rock-salt RbCl: calculated and measured properties

Transverse speed of sound: calculated: r²SCAN+rVV10 1.74 km/s; RPBE 1.63 km/s; LAK 1.82 km/s; r²SCAN+D3 1.74 km/s; LDA 1.779 km/s; PBE 1.694 km/s; r2SCAN 1.734 km/s; optB88-vdW 1.74 km/s; PBEsol 1.712 km/s; BLYP 1.7 km/s; r²SCAN+D3(BJ) 1.75 km/s; vdW-DF-cx 1.69 km/s; AM05 1.68 km/s; rev-vdW-DF2 1.74 km/s | lab: 1.62 km/s (B1, polycrystal); 1.658 km/s (rock salt, 298 K, Hill average of single-crystal elastic constants, ultrasonic pulse)
Poisson's ratio: calculated: PBE+D3 0.265; RPBE 0.255; BEEF-vdW 0.27; PBE 0.272; r2SCAN 0.288; HSE06 0.274; r²SCAN+D4 0.29; optB88-vdW 0.296; PBE0 0.274; LDA 0.306; PET-OMat-S (machine-learned potential) 0.273; PBEsol 0.284; r²SCAN+D3 0.294; SevenNet-0 (machine-learned potential) 0.258 | lab: 0.29 (cubic, 293 K, polycrystal average from single-crystal data); 0.295 (rock salt, 298 K, Hill average of single-crystal elastic constants, ultrasonic pulse); 0.3 (polycrystal, 298 K); 0.297 (isotropic average of measured elastic constants)
Entropy at 300 K: calculated: LDA 90.26 J/(K mol RbCl); PBEsol 95.28 J/(K mol RbCl); PET-OMAD-S (machine-learned potential) 95.9 J/(K mol RbCl); r2SCAN 94.1 J/(K mol RbCl); PBE 98.36 J/(K mol RbCl) | lab: 95.9 J/(mol K) (standard entropy, 298.15 K, evaluated compilation); 96 J/(mol K) (standard entropy, cubic, 298 K); 94.6 J/(mol K) (standard entropy, 298.15 K); 95 J/(mol K) (standard entropy, 298 K)
C11: calculated: vdW-DF3-opt2 45.9 GPa; RPBE 22.6 GPa; LDA 53.75 GPa; PET-OMat-S (machine-learned potential) 31.66 GPa; PBE0 34.2 GPa; PBE+D3 30.01 GPa; PET-OMAD-S (machine-learned potential) 37.85 GPa; revPBE 22.9 GPa; PBE 31.8 GPa; HSE06 34.2 GPa; r2SCAN 40.69 GPa; r²SCANh 40.2 GPa; PBEsol 39.09 GPa; BEEF-vdW 32.6 GPa | lab: 36.34 GPa (NaCl structure, single crystal, 298 K, adiabatic, ultrasonic); 36.4 GPa (295 K); 36.3 GPa (rock salt, single crystal); 36.589 GPa (NaCl type, single crystal, 298 K)
TO phonon: calculated: r²SCAN+D3 124 cm⁻¹; LAK 132 cm⁻¹; MS2 112 cm⁻¹; PBE0 106 cm⁻¹; PET-OMAD, harmonic, on a structure that the potential relaxed and DFT didn't 111 cm⁻¹; HSE06 106 cm⁻¹; LDA 132 cm⁻¹; PBE 102 cm⁻¹; r²SCAN+D4 121 cm⁻¹; PET-MAD, harmonic, on a structure that the potential relaxed and DFT didn't 119 cm⁻¹; PBE+D3 115 cm⁻¹; PBEsol 113 cm⁻¹; r2SCAN 117 cm⁻¹; rVV10 128 cm⁻¹ | lab: 118 cm⁻¹ (single crystal, far-infrared absorption); 116 cm⁻¹ (infrared reflectivity oscillator fit); 119 cm⁻¹ (far-infrared spectroscopy); 120.5 cm⁻¹ (NaCl type, infrared absorption)